- La2ZnRhO6 (P21/c, 20 atoms per cell, diffraction): unit cell volume (measured) 250.1 Å³
- Ce3Ru4Al12 (Gd3Ru4Al12 type, P63/mmc, Z = 2, powder, XRD Rietveld refinement): unit cell volume (measured) 651.6 Å³
- NiAs (P63/mmc, 4 atoms per cell, diffraction): unit cell volume (measured) 56.28 Å³
- Er3Ga5O12 (garnet, Ia-3d, 160 atoms per cell): unit cell volume (measured) 1838 Å³
- LaC2 (cubic, KCN type, Fm-3m, 12 atoms per cell, 1423 K, neutron diffraction): unit cell volume (measured) 218.2 Å³
- N2H14ZnC4O6Cl2 (C2/c, 116 atoms per cell, 293 K, diffraction): unit cell volume (measured) 1139 Å³
- DyZn3 (Pnma, 16 atoms per cell, diffraction): unit cell volume (measured) 296.4 Å³
- Li3OBr (antiperovskite, Pm-3m, 5 atoms per cell): unit cell volume (measured) 64.96 Å³